r2SCAN+rVV10 gives magnesium germanium nitride (MgGeN$_{2}$) (space group R3m) a theoretical smallest direct gap of 0.595 eV. When MgGeN2 (Pna21) is measured, the band gap is 4.28 eV (film, optical transmittance).